First-principles data

Q: What does r2SCAN give for tetragonal B4Ir4Mg [P4_2/nmc]?
A: The total DOS at the Fermi energy calculated with SOC is 0.31 per eV per atom and the spin-orbit-corrected cohesive energy E_coh is 6.06 eV per atom.

Q: What does r2SCAN give for orthorhombic AlCCo2La [Cmcm]?
A: The La 5d PDOS at E_F (states/eV/La atom) is 0.38, the La 4f PDOS at E_F (states/eV/La atom) is 0.053, the Co 3d PDOS at E_F (states/eV/Co atom) is 0.84, the Al 3p PDOS at E_F (states/eV/Al atom) is 0.26 and the C 2p PDOS at E_F (states/eV/C atom) is 0.23.

Q: What does r2SCAN + spin-orbit coupling give for monoclinic Ba2O17P6 [P2_1/c]?
A: The bandgap (r2SCAN, SOC included) is 6.02 eV.

Q: What does rev-vdW-DF2 give for hexagonal GeSb2Te4 [R-3m]?
A: The volume per atom is 31.1 A^3/atom.

Q: What does r2SCAN give for orthorhombic CuSc3Si2 [Pnma]?
A: The spectral width of the indefinite-permittivity range is 0.00 eV and the average interband dielectric loss factor ε″ over the 800–2500 nm band is 29.

Q: What does r2SCAN give for C49-titanium disilicide (-2% isotropic strain within the (100) plane)?
A: The distance from titanium to the furthest atom in its first coordination sphere is 2.793 Å and the strain perpendicular to the (100) plane is 1.206 %.

Q: What does r2SCAN+U give for triclinic NiO10Ta2Te2 [P-1] (T = 600 K)?
A: The κ_L ∥ a (within one 100 nm grain) is 1.9 W/mK, the intragranular κ_lat along the b axis (grain size 100 nm) is 2.1 W/mK and the single-grain lattice thermal conductivity κ_l (c axis, 100 nm grain) is 2.5 W/mK.

Q: What does HSE06 give for rhombohedral NiTe6Ti3 [R-3]?
A: The lowest zone-center optical phonon frequency (negative if imaginary) is 75.87 cm⁻¹.

Q: What does r2SCAN give for tetragonal silver gallium oxide (AgGaO2) [I-42d] (+2.4% [110] uniaxial strain, lateral dimensions fixed)?
A: The calculated band gap is 0.48 eV.
As measured, unstrained AgGaO2 (R-3m) has an optical gap of 2.38 eV (optical onset).

Task: estimate the r2SCAN+U result for FeTa2O6 [Pbcn].
Answer: spontaneous magnetization 0.45 T

Task: estimate the r2SCAN+rVV10 and r2SCAN result for La3NSe3 [Pnma].
Answer: Fröhlich polaron constant α of conduction electrons 1.49, electron polaron binding energy 48 meV, electron effective mass including polaronic renormalisation 0.75 m0, Fröhlich coupling constant α for holes 1.72, polaron binding energy E_p (holes) 56 meV and effective mass of the hole polaron 1.0 m0

Task: estimate the r2SCAN result for orthorhombic GaRh3V12 [Pmmm].
Answer: single-crystal elastic constant C44 90.0 GPa, single-crystal elastic constant C55 90.4 GPa and single-crystal elastic constant C66 86.3 GPa